First-principles data

- Hf3N2Pb (P6_3/mmc, No. 194): DFT (r2SCAN) volume 15.3 Å³ per atom
- InP3Rb6S14 (C2/c, No. 15), vacancy on the P sublattice, site multiplicity 4, Wyckoff letter e, coordinates 0 0.94 0.25: r2SCAN+rVV10 with HSE06 band edges (remark: further charges may be stable) transition level above valence band (0/-1) 1.85 eV, transition level below conduction band (0/-1) 1.21 eV
- Al2MgTe4 (R-3m, No. 166): r2SCAN+rVV10 barrier to sliding 1.41 meV/Å², barrier to sliding, at the harder gap if there are two 1.41 meV/Å²
- Ba2SnGe (Amm2): DFT (PBEsol) lowest optical phonon at the zone centre (negative if imaginary) 64.91 cm⁻¹
- monoclinic BaBiO3 (C2/m, No. 12): hybrid DFT (HSE06) lowest optical phonon at the zone centre (negative if imaginary) 54.77 cm⁻¹
- FeLa2MnSi4 (Amm2, No. 38): DFT (r2SCAN) shear modulus 63.2 GPa, Young's modulus 153 GPa, Poisson ratio 0.21, density 5.45 g/cm³, hydrostatic bulk modulus 89.3 GPa, universal anisotropy index 0.25
- F5FrSr2 (I4/mmm, No. 139): hybrid DFT (HSE06) lowest optical phonon at the zone centre (negative if imaginary) -26.81 cm⁻¹
- O5Ti4 (I4/m, No. 87), +2% equibiaxial strain in (100): DFT (r2SCAN) volume 10.3 Å³ per atom
- Au2BaMg2 (I4/mmm, No. 139): hybrid DFT (HSE06) density of states within about 0.2 eV of the Fermi level 0.409 states/eV per atom, shear modulus (Hill average) 19.15 GPa, Young's modulus (Hill average) 50.32 GPa, elastic constant C11 66.44 GPa, elastic constant C12 34.75 GPa, elastic constant C13 34.07 GPa
- wurtzite CdSe: hybrid DFT (HSE06) theoretical band gap 1.58 eV [expt.: band gap = 1.74 eV (hexagonal)]
- Cu2GaInO4 (P-3m1, No. 164), In antisite on the Cu site: hybrid DFT (HSE06) (remark: further charges may be stable) transition level above valence band (+2/+1) 0.46 eV, transition level below conduction band (+2/+1) 1.40 eV, transition level above valence band (+1/0) 1.17 eV, transition level below conduction band (+1/0) 0.70 eV
- K3NaNb4O12 (Im-3m, No. 229), -2.4% equibiaxial strain in (111): DFT (r2SCAN) lattice constant a 7.897 Å, density 4.753 g/cm³, mean distance to the nearest neighbour 2.128 Å, shortest distance from Nb to its first shell of neighbours 1.974 Å, longest distance from Nb to its first shell of neighbours 1.975 Å, strain normal to the (111) plane 2.056 %
- B1 KI(110)/rhombohedral GeTe(11-20) heterojunction: r2SCAN+rVV10 with HSE06 band edges valence offset (film less substrate) -1.82 eV, conduction offset (film less substrate) 2.19 eV
- V5Zn (Cmmm, No. 65): SCAN density of states within about 0.4 eV of the Fermi level 1.058 states/eV per atom
- CdGa2SnAs4 (I-42m), holes: HSE06 with spin–orbit coupling highest power factor over relaxation time (300 K) 7.8 ×10¹⁰ W/(m K² s), highest power factor over relaxation time (600 K) 28 ×10¹⁰ W/(m K² s), highest power factor over relaxation time (900 K) 56 ×10¹⁰ W/(m K² s)
- FeGa2S4 (I-4, No. 82): hybrid DFT (HSE06) theoretical least direct gap 3.05 eV
- Ir2MgW (P4/mmm, No. 123): DFT (r2SCAN) elastic constant (C11) 454 GPa, elastic constant (C12) 98.5 GPa, elastic constant (C13) 142 GPa, elastic constant (C33) 259 GPa, elastic constant (C44) 157 GPa, elastic constant (C66) 110 GPa
- MnCoPtGa (F-43m): DFT (r2SCAN) (remark: doubtful: it includes the strain energy of another functional's geometry) energy of formation -0.55 eV per atom
- LaO6PdSb (P-31c, No. 163), p-type carriers: r2SCAN with spin–orbit coupling (remark: The holes are so heavy that they may hop rather than move in bands, which the calculation assumes) Seebeck coefficient at 600 K (doping 1e+18 per cm³) 837 μV/K, Seebeck coefficient at 600 K (doping 1e+19 per cm³) 639 μV/K, Seebeck coefficient at 600 K (doping 1e+20 per cm³) 440 μV/K, Seebeck coefficient at 600 K (doping 1e+21 per cm³) 242 μV/K
- 2H delafossite AlAuO2, at T = 300 K: DFT (r2SCAN) lattice thermal conductivity within one 100 nm grain (a) 27 W/(m K), lattice thermal conductivity within one 100 nm grain (b) 27 W/(m K), lattice thermal conductivity within one 100 nm grain (c) 14 W/(m K)
- B3Ca4LuO10 (Cm, No. 8): DFT (r2SCAN) bulk over shear modulus 2.46, longitudinal sound speed 6.59 km/s, transverse sound speed 3.38 km/s, mean sound speed 3.79 km/s, Debye temperature 490 K, minimum lattice thermal conductivity 1.4 W/(m K)
- Pd4Sb4TiZr2 (I-42m, No. 121): r2SCAN with spin–orbit coupling (remark: The undoped crystal's own electrons and holes change the coefficient by 10 μV/K or more up to 10¹⁸ per cm³ at 600 K and up to 10¹⁹ at 900 K, and the second set's often at heavier doping and lower temperature too. Those values hang on the gap, and on giving electrons and holes the same relaxation time. HSE06 gives these bands a gap of 0.79 eV) undoped Seebeck coefficient with scattering by density of states (600 K) 221 μV/K, undoped Seebeck coefficient with scattering by density of states (900 K) 150 μV/K
- CSi7 (P-43m, No. 215), conduction-band electrons: r2SCAN with spin–orbit coupling (remark: The undoped crystal's own electrons and holes change the coefficient by 10 μV/K or more up to 10¹⁹ per cm³ at 300 K, up to 10²⁰ at 600 K and up to 10²⁰ at 900 K, and the second set's often at heavier doping and lower temperature too. Those values, of which some even have their sign reversed, hang on the overlap, and on giving electrons and holes the same relaxation time. r2SCAN can close a real gap. HSE06 gives these bands a gap of 0.20 eV) Seebeck coefficient at 300 K (doping 1e+18 per cm³) 38 μV/K, Seebeck coefficient at 300 K (doping 1e+19 per cm³) 33 μV/K, Seebeck coefficient at 300 K (doping 1e+20 per cm³) -30 μV/K, Seebeck coefficient at 300 K (doping 1e+21 per cm³) -26 μV/K
- FeCo2SnN (P4/mmm): DFT (r2SCAN) sizes of spin moments (with spin-orbit coupling, Fe) 2.34 μB, sizes of spin moments (with spin-orbit coupling, Co) 0.67 μB, net spin moment (with spin-orbit coupling) 1.07 μB per formula unit
- Ti4Cd3 (I4/mmm): DFT (PBEsol) bulk modulus 104 GPa
- Ni3Pt (P6_3/mmc, No. 194): r2SCAN with spin–orbit coupling orbital moments (spins along c, Pt) 0.084 μB, orbital moments (spins along a, Pt) 0.086 μB
- CaAg2Zn4 (I4/mmm): DFT (r2SCAN) wavelength (dip in reflectance) 570 nm, reflectance (dip in reflectance) 48 %
- AlGaHgNi3 (Pmmm, No. 47), -0.5% equibiaxial strain in (001): DFT (r2SCAN) lattice constant a 2.921 Å, lattice constant b 5.724 Å, lattice constant c 9.282 Å, density 10.13 g/cm³, mean distance to the nearest neighbour 2.499 Å, shortest distance from Ga to its first shell of neighbours 2.428 Å
- CaIrIn4 (Pmma), holes: HSE06 with spin–orbit coupling Seebeck coefficient at 900 K (doping 1e+18 per cm³) 3 μV/K, Seebeck coefficient at 900 K (doping 1e+19 per cm³) 2 μV/K, Seebeck coefficient at 900 K (doping 1e+20 per cm³) 2 μV/K, Seebeck coefficient at 900 K (doping 1e+21 per cm³) -1 μV/K
- AgAs2La (Pbcm, No. 57): hybrid DFT (HSE06) theoretical band gap 0.00 eV [expt.: band gap = 0 eV (a metal, no gap)]
- AgMo3O14P2 (P2_1/m, No. 11): r2SCAN+U shifted to the HSE06 gap theoretical onset above band gap 0.28 eV, onset of direct absorption at 10 per μm 2.39 eV, direct absorption at 589 nm 0.00 per μm, efficiency of an ideal solar cell 0.5 μm thick by direct absorption 11.0 %
- SrMgO2 (Pnma), at 300 K: DFT (r2SCAN) lattice thermal conductivity 6.9 W/(m K), isotopically pure lattice thermal conductivity 7.0 W/(m K), lattice thermal conductivity in 100 nm grains 5.3 W/(m K), lattice thermal diffusivity 2.8 mm²/s, isochoric heat capacity 2.43 MJ/(m³ K), heat capacity weighted anharmonic linewidth percent of frequency 1.8